DFT results

[r2SCAN+D3(BJ)] F2H2Sn (C2/c, monoclinic), at 1 GPa (remark: doubtful): volume per atom = 11.4 Å³/atom
[r²SCAN] AlAsGaSb (P3m1, trigonal): volume per atom = 25.9 Å³/atom
[r²SCAN] Zr5Si0.75Ga2.25 (P6_3/mcm, hexagonal), random solid solution: volume per atom = 20.1 Å³/atom
[r2SCAN+rVV10] barium uranium hafnium sulfide (BaUHfS6) (P-31c, trigonal): volume per atom = 27.9 Å³/atom
[MACE-MPA-0 (machine-learned potential)] NbCo2Al6 intermetallic (Fmmm, orthorhombic): volume per atom = 14.1 Å³/atom
[PET-OMat-S+D3(BJ) (machine-learned potential)] AsPRh (P2_1, monoclinic): volume per atom = 16.0 Å³/atom
[SevenNet-l3i5 (machine-learned potential)] calcium copper fluoride (CaCuF6) (R-3, rhombohedral): volume per atom = 14.0 Å³/atom
[r2SCAN+rVV10] radium manganese antimonide (RaMn2Sb2) (I4/mmm, tetragonal): volume per atom = 28.7 Å³/atom
[r2SCAN+D3(BJ)-ATM] YScO4 (Cm), at 9 GPa: volume per atom = 11.1 Å³/atom
[r2SCAN+rVV10] Bi3SbTe6 (C2/m, monoclinic): volume per atom = 35.2 Å³/atom
[r²SCAN] NiRuP6 (C2/m): volume per atom = 15.5 Å³/atom
[r²SCAN] Sr4Ag2Mn3O8Se2 (I4/mmm): volume per atom = 14.7 Å³/atom
[r²SCAN] thorium magnesium carbide (ThMgC) (P4/nmm, tetragonal): volume per atom = 20.4 Å³/atom
[GGA-PBEsol] Cl2F2PbRb2 (I4/mmm, tetragonal): volume per atom = 27.4 Å³/atom
[r²SCAN] Zr6Pd7Al16 intermetallic (Fm-3m, cubic): volume per atom = 16.3 Å³/atom
[r²SCAN] Ti4Ni15Zn intermetallic (P4/mmm, tetragonal): volume per atom = 11.3 Å³/atom
[HSE06+D3(BJ)] hafnium tin sulfide (HfSnS4) (P2/m, monoclinic): volume per atom = 21.7 Å³/atom
[r2SCAN+U] calcium uranium molybdenum oxide (Ca2UMoO6) (R3, rhombohedral): volume per atom = 13.8 Å³/atom
[WC] zirconium niobium nitride (Zr4NbN5) (R-3m, rhombohedral): volume per atom = 11.6 Å³/atom
[r²SCAN] La3Ag5Al6 intermetallic (Pmmn, orthorhombic): volume per atom = 21.2 Å³/atom
[GGA-PBEsol] B4Co2LaRu2Y (C222, orthorhombic): volume per atom = 13.5 Å³/atom
[r²SCAN] O4TeZn (C2/c, monoclinic): volume per atom = 13.3 Å³/atom
[r²SCAN] Hf2Ti3GeO12 (P-1): volume per atom = 10.3 Å³/atom
[r²SCAN] palladium boride (Pd5B2) (C2/c, monoclinic): volume per atom = 12.4 Å³/atom; vs measured: volume 12.29 Å³/atom (diffraction)